Simulation summary

## CsTl2Sc3F12 [R-3m]
r²SCAN results
mean Bader basin volume (Cs): 32.8 Å³
mean Bader basin volume (Tl): 38.1 Å³
mean Bader basin volume (Sc): 8.2 Å³
mean Bader basin volume (F): 16.8 Å³

## C4H4N8 [P21/c]
HSE06 results
calculated band gap: 3.4 eV

## NdSe2Tl [R-3m]
r²SCAN+rVV10 results
mean electron mass: 0.71 electron masses

## C10H10Cl2N2Si [P-1]
r²SCAN+rVV10 results
volume: 11 Å³ per atom

## B4Co6YZr [Pmmm]
r²SCAN results
shear modulus: 148 GPa
Young's modulus: 365 GPa

## amorphous La61Si20Hf14Ta5 oxide
r²SCAN+rVV10 results
remark: a learned potential made the glass; this method failed its lab check; its conductivities tend to be low
Allen-Feldman thermal conductivity (600 K): 0.746 W/(m K)

## mu-phase Fe6Ta7
r²SCAN results
net moment: 0.0 μB per atom

## α′-gallium(III) sulfide [Cc]
r²SCAN results
elastic constant (C44): 27.2 GPa
elastic constant (C55): 26.3 GPa
elastic constant (C66): 23.4 GPa
elastic constant (C15): -4.6 GPa
elastic constant (C25): -0.4 GPa
elastic constant (C35): -6.5 GPa

## Cs2Pt3Te4 [Fmmm]
DD-r²SCANH results
calculated smallest direct gap: 2.148 eV

## alpha-quartz SiO2 [P3221], C on O's site next to P on Si's site
HSE06 results
remark: C_O–P_Si(-1) is lower with its parts further apart
binding energy (positive if they attract) (C_O(-2) + P_Si(+1) → C_O–P_Si(-1)): 3.10 eV

## HfIn2Pd12Zr [I4/mmm]
AM05 results
remark: doubtful: it includes the strain energy of another functional's geometry
energy of formation: -0.7 eV per atom

## (0001) rhombohedral bismuth(III) selenide surface, terminated by Se over Bi
r²SCAN+rVV10 results
outer atoms move out from slab middle (Se): -0.01 Å

## AgLi2Sn [F-43m]
AM05 results
volume: 17 Å³ per atom
measured: volume = 17.58 Å³/atom (diffraction)

## NiPt5 [Cmmm], (131) surface, ending in NiPt5 over NiPt5
r²SCAN results
tensile surface stress averaged over directions: 4.1 N/m

## Au2V3 [I4/mmm]
r²SCAN + spin-orbit coupling results
orbital moments (spins along c, Au): 0.003 μB

## BF2KO [P2_1/c], antisite oxygen on the fluorine sublattice, 4e (0.42, 0.17, 0.68), under optimal growth conditions for forming this defect
r²SCAN with HSE06 band edges results
remark: further charges may be stable
formation energy with Fermi level in mid gap: 0.74 eV

## LaYV2O8 [I-4m2]
r²SCAN results
bulk modulus: 125 GPa

## Ag2AlBTe3Se [P1]
LDA results
hole mass (harmonic mean over directions): 0.211 m_e

## europium/germanium(001) contact
r²SCAN results
interface energy: -1.93 J/m²

## Cl8H2PuRb [P-1]
r²SCAN+rVV10 results
volume: 28 Å³ per atom

## Hf4NbTi3 [Pmm2]
r²SCAN results
states at Fermi level with spin-orbit coupling: 0.90 per eV per atom
cohesive energy with spin-orbit coupling: 5.51 eV/atom

## body-centered cubic vanadium
r²SCAN results
Poisson's ratio (Hill average): 0.427
longitudinal speed of sound in a polycrystal: 6.074 km/s
transverse speed of sound in a polycrystal: 2.173 km/s
elastic Debye temperature: 310.2 K
measured: Poisson's ratio = 0.365 (isotropic), longitudinal speed of sound = 6.015 km/s (bcc, polycrystal), transverse speed of sound = 2805 m/s (bcc, polycrystal), Debye temperature = 383 K (A2)

## melt-quenched amorphous Ge-Se-S (34 at.% Se and 28 at.% S, balance Ge)
r²SCAN+rVV10 results
remark: a learned potential made the glass
density: 3.774 g/cm³
Young's modulus: 21.802 GPa
mean coordination: 2.713
mean bond length: 2.333 Å
formation energy: -0.222 eV/atom

## chromium/gallium phosphide (110) contact
r²SCAN with HSE06 band edges results
remark: this method failed a lab check: a barrier's change between two contacts on one III–V crystal; this method failed a lab check: a barrier's change between two nitrides or other such compounds on Si or Ge
electron barrier: 0.85 eV
hole barrier: 1.38 eV
measured: Cr on GaP: Schottky barrier for electrons = 1.06 eV (300 K, n-type)